Computed values

CaSiN2 (calcium silicon nitride) (I-42d) by r²SCAN => mass density 3.33 g/cm³, atomisation energy per atom 5.51 eV per atom
Ga2Ru2LaH (P4/mmm) by r²SCAN => atomic volume 15.7 A^3/atom
PbHfO3 (lead hafnium oxide) (Pna21) by r²SCAN => ΔH_f -2.75 eV per atom
antifluorite disodium selenide, (110)-plane biaxial strain: +2% by PET-OMat-S (machine-learned potential) => atomic volume 27.5 A^3/atom; vs experiment: unstrained Na2Se (Fm-3m): volume 26.31 Å³/atom (diffraction)
BiInAuBa (Cmcm) by r²SCAN+rVV10 => atomic volume 30.4 A^3/atom
AlN (aluminium nitride), uniaxially strained by -3% along [1-100] by PBEsol => hole eff. mass (directional harmonic avg.) 0.923 m_e, strain energy 9.434 meV/atom, uniaxial stress (+ tensile, − compressive) -9.399 GPa
α-BeCl2 (Ibam) by r²SCAN0 => calculated minimum direct band gap 9.32 eV, mass density 1.86 g/cm³, decomposition energy ΔE_d (compound minus competing phases) 9 meV/atom; vs experiment: density 1.9 g/cm³ (orthorhombic)
CdYbGe (P-62m) by r²SCAN => calculated VBM–CBM gap 0.00 eV
ReFe2Cl10 (C2/m) by r²SCAN+U+rVV10 => atomic volume 23.6 A^3/atom
CuI grown at 350 °C (anion share 0.7) with Li at a doping level of 10^16 cm⁻³ by VASP (PBEsol with hybrid band edges) => log10 of the p-type carrier density in 1/cm³ 19.07, acceptor ionization energy E_A 0.150 eV, log10 of the compensating charge density in e/cm³ 18.17, log₁₀ of the solute saturation concentration in cm⁻³ 21.44, supersaturation of the dopant -0.672 eV
KIO4 (potassium metaperiodate) (P2/c) by HSE06 => calculated minimum direct band gap 3.37 eV
Be3Ru (P63/mmc) by r²SCAN with the coupling to phonons => linear specific heat coefficient at the r2SCAN level 4.38 mJ/(mol K²)
AgLiCl2 (P4/mmm) by r²SCAN+D3(BJ) => hole eff. mass (directional harmonic avg.) 0.627 m_e, ΔH_mix relative to AgCl (Fm-3m) and LiCl (Fm-3m) 43.83 meV/atom
rock-salt NaF (Fm-3m) by PBEsol (remark: without LO-TO splitting) => highest-frequency Γ mode without LO–TO splitting 248 cm^-1; vs experiment: highest zone-centre phonon 250.5 cm⁻¹
LaGdIr6B4 (P6/mmm) by r²SCAN => mass density 15.10 g/cm³, atomisation energy per atom 7.00 eV per atom, density of states at the Fermi energy 0.34 per eV per atom
ScAlN2 (P4/mmm), +2% biaxial strain in the (110) plane by PBE (remark: doubtful) => lowest optical phonon frequency at Γ (imaginary shown as negative) -116.9 cm^-1, one-third of the trace of the high-frequency dielectric tensor 9.331